crystal & space group & theory & volume per atom [Å³ per atom] & experimental value \\
\hline
scheelite thulium orthovanadate & - & DFT (r2SCAN) & 11.3 & TmVO4 (I41/amd): volume = 12.66 Å³/atom (diffraction) \\
BiCsGeS4 & P2_1/c, monoclinic & r2SCAN-L & 29.3 & volume = 28.72 Å³/atom (153 K, diffraction) \\
In3TiZr5 & P6_3/mcm, hexagonal & DFT (r2SCAN) & 22.0 & - \\
I2Se2Ti & C2/m, monoclinic & r2SCAN+D3(BJ)-ATM & 30.5 & - \\